Calculated properties

r2SCAN run on monoclinic Co1 Cu1 Pd3 [C2/m] finished: magnetic moment = 0.56 μ_B/atom
r2SCAN run on cubic Bi1 Ca4 Sb3 [Pm-3m] finished: magnetic moment = 0.00 μ_B/atom
r2SCAN run on tetragonal Ba1 Co1 Rh1 Sb2 [I-4m2] finished: magnetic moment = 0.35 μ_B/atom
r²SCAN+rVV10 run on orthorhombic C1 Cu1 [Cmcm] finished: magnetic moment = 0.00 μ_B/atom
r2SCAN run on MoCr2MnB4 [Pmm2] finished: magnetic moment = 0.00 μ_B/atom
r²SCAN+rVV10 run on cubic F6 K3 La1 [Ia-3] finished: magnetic moment = 0.00 μ_B/atom
PBEsol run on Fe2 Ni1 Pd3, (100) surface slab, ~12 Å thick ({112} of the parent tetragonal lattice), outermost Fe replaced by Ru finished: magnetic moment = 1.25 μ_B/atom
revPBE+D3 run on hexagonal MnPtGa (remark: in its own antiferromagnetic order) finished: magnetic moment = 0.00 μ_B/atom; vs experiment: net moment = 1.1 μB/atom (saturated by a field of about 0.5 T along c, from 2 to 50 K, by magnetometry, on a single crystal)
r2SCAN run on orthorhombic Co2 La3 Zn3 [Cmcm] finished: magnetic moment = 0.00 μ_B/atom
WC run on cubic Co2 Ga1 Ge1 [Fm-3m] finished: magnetic moment = 0.30 μ_B/atom
r2SCAN run on orthorhombic Al1 Ni5 [Cmmm] finished: magnetic moment = 0.36 μ_B/atom
r2SCAN run on cubic Al1 C4 Hf12 Mg3 N12 [Im-3m] finished: magnetic moment = 0.00 μ_B/atom
HSE06 run on monoclinic Al1 O3 V1 [P2_1/m] (remark: not the ground state) finished: magnetic moment = 0.40 μ_B/atom
r2SCAN run on rhombohedral Er2 Ni2 Sc1 [R-3] (remark: 4f moments left out) finished: magnetic moment = 0.00 μ_B/atom
r²SCAN+rVV10 run on CrV2Se6 [C2/m] finished: magnetic moment = 0.00 μ_B/atom
r²SCAN+rVV10 run on monoclinic Br6 Eu1 Pt1 [C2/c] finished: magnetic moment = 0.87 μ_B/atom
r²SCAN+rVV10 run on Rb3Ce2PuTe6 [C2/m] finished: magnetic moment = 0.25 μ_B/atom